DFT results

We ran r2SCAN on ZrTa2Ga4 [No. 139] and found that its distance to the convex hull is 39 meV atom⁻¹, its cohesive energy per atom is 5.13 eV/atom, its density of states at the Fermi energy is 0.21 per eV per atom, its unrenormalized Sommerfeld coefficient γ0 is 3.36 mJ/(mol K²), its volumetric mass density is 10.26 g/cc and its ΔEf with SOC is -0.428 eV/atom.
We ran r2SCAN on Hf2Rh [No. 139] and found that its distance to the convex hull is 0.0 meV atom⁻¹, its cohesive energy per atom is 6.70 eV/atom, its density of states at the Fermi energy is 0.68 per eV per atom, its unrenormalized Sommerfeld coefficient γ0 is 4.83 mJ/(mol K²), its volumetric mass density is 13.71 g/cc and its ΔEf with SOC is -0.647 eV/atom. As measured, Hf2Rh (Fd-3m) has a formation enthalpy of -201 kJ/mol. As measured, Hf2Rh (Ti2Ni type, Fd-3m) has a Sommerfeld coefficient of 8.16 mJ/(mol K²) (as-cast, low-temperature specific heat).
When TaWIr6 [No. 187] is calculated with r2SCAN, the distance to the convex hull is 0.0 meV atom⁻¹, the cohesive energy per atom is 7.89 eV/atom, the density of states at the Fermi energy is 0.42 per eV per atom, the unrenormalized Sommerfeld coefficient γ0 is 7.84 mJ/(mol K²), the volumetric mass density is 21.55 g/cc and the ΔEf with SOC is -0.555 eV/atom.
We ran r2SCAN on CaMg8Zn4 [No. 139] and found that its distance to the convex hull is 1 meV atom⁻¹, its cohesive energy per atom is 1.78 eV/atom, its density of states at the Fermi energy is 0.30 per eV per atom, its unrenormalized Sommerfeld coefficient γ0 is 9.2 mJ/(mol K²) and its volumetric mass density is 3.13 g/cc.
When Ba6Pt2IBr3 [C2/m] is calculated with r2SCAN+rVV10, the distance to the convex hull is 23 meV atom⁻¹, the cohesive energy per atom is 4.17 eV/atom, the density of states at the Fermi energy is 0.41 per eV per atom, the unrenormalized Sommerfeld coefficient γ0 is 11.4 mJ/(mol K²), the volumetric mass density is 5.86 g/cc and the ΔEf with SOC is -1.524 eV/atom.
We ran r2SCAN on Ca3Pt8Sb [No. 160] and found that its distance to the convex hull is 57 meV atom⁻¹, its cohesive energy per atom is 5.33 eV/atom, its density of states at the Fermi energy is 0.52 per eV per atom, its unrenormalized Sommerfeld coefficient γ0 is 14.6 mJ/(mol K²), its volumetric mass density is 13.25 g/cc and its ΔEf with SOC is -0.775 eV/atom.
When CrTa2Se2S4 [No. 160] is calculated with r2SCAN+rVV10, the distance to the convex hull is 70 meV atom⁻¹, the cohesive energy per atom is 5.22 eV/atom, the density of states at the Fermi energy is 0.39 per eV per atom, the unrenormalized Sommerfeld coefficient γ0 is 8.37 mJ/(mol K²), the volumetric mass density is 6.49 g/cc and the ΔEf with SOC is -0.983 eV/atom.
We ran r2SCAN on Ba3Mg2Au4 [No. 12] and found that its distance to the convex hull is 40 meV atom⁻¹, its cohesive energy per atom is 3.25 eV/atom, its density of states at the Fermi energy is 0.68 per eV per atom, its unrenormalized Sommerfeld coefficient γ0 is 14.31 mJ/(mol K²), its volumetric mass density is 7.87 g/cc and its ΔEf with SOC is -0.672 eV/atom.
We ran r2SCAN+rVV10 on La3CSb [No. 221] and found that its distance to the convex hull is 58 meV atom⁻¹, its cohesive energy per atom is 5.36 eV/atom, its density of states at the Fermi energy is 0.71 per eV per atom, its unrenormalized Sommerfeld coefficient γ0 is 8.35 mJ/(mol K²), its volumetric mass density is 6.63 g/cc and its ΔEf with SOC is -0.723 eV/atom.
When SrCo3B2 [P6/mmm] is calculated with r2SCAN, the distance to the convex hull is 188 meV atom⁻¹, the cohesive energy per atom is 4.78 eV/atom, the density of states at the Fermi energy is 0.33 per eV per atom, the unrenormalized Sommerfeld coefficient γ0 is 4.62 mJ/(mol K²) and the volumetric mass density is 7.12 g/cc.
When Ti6Ga2As [No. 189] is calculated with r2SCAN, the distance to the convex hull is 7 meV atom⁻¹, the cohesive energy per atom is 4.69 eV/atom, the density of states at the Fermi energy is 0.76 per eV per atom, the unrenormalized Sommerfeld coefficient γ0 is 16.11 mJ/(mol K²) and the volumetric mass density is 5.67 g/cc.
When Ba2Au4Ge3Bi [P-4m2] is calculated with r2SCAN, the distance to the convex hull is 56 meV atom⁻¹, the cohesive energy per atom is 3.68 eV/atom, the density of states at the Fermi energy is 0.45 per eV per atom, the unrenormalized Sommerfeld coefficient γ0 is 10.7 mJ/(mol K²), the volumetric mass density is 10.16 g/cc and the ΔEf with SOC is -0.516 eV/atom.
When Cm3PS2 [No. 71] is calculated with r2SCAN, the distance to the convex hull is 0.0 meV atom⁻¹, the cohesive energy per atom is 5.48 eV/atom, the density of states at the Fermi energy is 0.43 per eV per atom, the unrenormalized Sommerfeld coefficient γ0 is 1.23 ×10⁻⁴ k_B/K per atom, the volumetric mass density is 10.07 g/cc and the net magnetic moment is 0.00 μB per formula unit.
We ran r2SCAN on Mg4Rh5Ge [P4/mmm] and found that its distance to the convex hull is 73 meV atom⁻¹, its cohesive energy per atom is 4.32 eV/atom, its density of states at the Fermi energy is 0.33 per eV per atom, its unrenormalized Sommerfeld coefficient γ0 is 7.7 mJ/(mol K²) and its volumetric mass density is 7.84 g/cc.
When NbWSe4 [No. 187] is calculated with r2SCAN+rVV10, the distance to the convex hull is 18 meV atom⁻¹, the cohesive energy per atom is 5.12 eV/atom, the density of states at the Fermi energy is 0.13 per eV per atom, the unrenormalized Sommerfeld coefficient γ0 is 1.92 mJ/(mol K²), the volumetric mass density is 7.62 g/cc and the ΔEf with SOC is -0.782 eV/atom.
When Y6PtSe5 [No. 12] is calculated with r2SCAN, the distance to the convex hull is 0.0 meV atom⁻¹, the cohesive energy per atom is 5.54 eV/atom, the density of states at the Fermi energy is 0.26 per eV per atom, the unrenormalized Sommerfeld coefficient γ0 is 7.3 mJ/(mol K²), the volumetric mass density is 6.34 g/cc and the ΔEf with SOC is -1.954 eV/atom.